{"compound": "MgHfGa2", "space_group": "P4/mmm", "method": "GGA-PBEsol", "bulk modulus B [GPa]": 94}
{"compound": "intermetallic Zr4CuPd3Al4", "space_group": "P2/m", "method": "EAM (force field)", "bulk modulus B [GPa]": 133}
{"compound": "intermetallic Fe7Co", "space_group": "R-3m", "method": "r²SCAN", "bulk modulus B [GPa]": 185}
{"compound": "Ga3AlP2N2", "space_group": "Cmm2", "method": "GGA-PBEsol", "bulk modulus B [GPa]": 119}
{"compound": "intermetallic Ba6Sr2Pd", "space_group": "Fm-3m", "method": "GGA-PBEsol", "bulk modulus B [GPa]": 11}
{"compound": "intermetallic Nb3Mn2Co7", "space_group": "R-3m", "method": "r²SCAN", "bulk modulus B [GPa]": 157}
{"compound": "intermetallic Fe8CoNi3", "space_group": "C2/m", "method": "MEAM (force field)", "bulk modulus B [GPa]": 178}
{"compound": "BeSc4SiS3", "space_group": "P3m1", "method": "r²SCAN", "bulk modulus B [GPa]": 103}
{"compound": "CaScCu2Ge2 (calcium scandium copper germanide)", "space_group": "P-3m1", "method": "r²SCAN", "bulk modulus B [GPa]": 79}
{"compound": "AgMg4GaS6", "space_group": "P3", "method": "r²SCAN", "bulk modulus B [GPa]": 61}
{"compound": "Hf6CO2", "space_group": "P-31m", "method": "MACE-MPA-0 (machine-learned potential)", "bulk modulus B [GPa]": 173}
{"compound": "MgZnFe4O8 (magnesium zinc iron oxide)", "space_group": "F-43m", "method": "r2SCAN+U", "bulk modulus B [GPa]": 179}
{"compound": "rock salt BaO", "space_group": "Fm-3m", "method": "B3LYP", "bulk modulus B [GPa]": 71, "experimental value": "bulk modulus 75.4 GPa"}
{"compound": "Nd3Lu", "space_group": "Pm-3m", "method": "r²SCAN", "bulk modulus B [GPa]": 36}
{"compound": "Ca2CdI5Br", "space_group": "Cm", "method": "HSE06+D3(BJ)", "bulk modulus B [GPa]": 18}
{"compound": "K2NaSc3Se6 (potassium sodium scandium selenide)", "space_group": "Cm", "method": "GGA-PBEsol", "bulk modulus B [GPa]": 44}
{"compound": "intermetallic Pd4Au3Sn", "space_group": "I4/mmm", "method": "r²SCAN", "bulk modulus B [GPa]": 162}
{"compound": "intermetallic CaAuZn2Ga", "space_group": "I4mm", "system": "using the SrAuZn2Ga cell parameters", "method": "HSE", "bulk modulus B [GPa]": 50}
{"compound": "γ-CuI", "space_group": "F-43m", "method": "vdW-DF-cx", "bulk modulus B [GPa]": 46, "experimental value": "bulk modulus 36.6 GPa (powder, high-pressure neutron diffraction)"}
{"compound": "intermetallic Re5In", "space_group": "Cmmm", "method": "SevenNet-l3i5 (machine-learned potential)", "bulk modulus B [GPa]": 265}
{"compound": "Sn5Te6 (tin telluride)", "space_group": "C2/m", "method": "r2SCAN+rVV10", "bulk modulus B [GPa]": 38}
{"compound": "BaSi2O5", "space_group": "Pnma", "method": "r²SCAN", "bulk modulus B [GPa]": 58}
{"compound": "Ag2CrO4 (silver chromium oxide)", "space_group": "Pnma", "method": "r²SCAN", "bulk modulus B [GPa]": 66, "experimental value": "bulk modulus 52 GPa (powder, 295 K, X-ray diffraction in a diamond-anvil cell to 3.5 GPa)"}
{"compound": "LiPd4O5 (lithium palladium oxide)", "space_group": "P2/m", "method": "r²SCAN", "bulk modulus B [GPa]": 145}
{"compound": "Ga4NP2As", "space_group": "Pm", "method": "PET-OMAD-S (machine-learned potential)", "bulk modulus B [GPa]": 87}
{"compound": "Nb5Ag", "space_group": "P4/mmm", "method": "GGA-PBEsol", "bulk modulus B [GPa]": 171}
{"compound": "intermetallic Cu3Au2Al2", "space_group": "C2/m", "method": "r²SCAN", "bulk modulus B [GPa]": 145}
{"compound": "C12H12CoN10O10S2", "space_group": "P-1", "method": "r2SCAN+rVV10", "bulk modulus B [GPa]": 18}
{"compound": "RbNbS3 (rubidium niobium sulfide)", "space_group": "Amm2", "method": "PET-OMAD-S (machine-learned potential)", "bulk modulus B [GPa]": 43}
{"compound": "intermetallic Ca2Pd3ZnGa4", "space_group": "P-4m2", "method": "r²SCAN", "bulk modulus B [GPa]": 87}
{"compound": "Zr2AsP", "space_group": "R3m", "method": "r²SCAN", "bulk modulus B [GPa]": 134}
{"compound": "C12H8Eu2N4O14", "space_group": "C2/c", "method": "r2SCAN+rVV10", "bulk modulus B [GPa]": 28}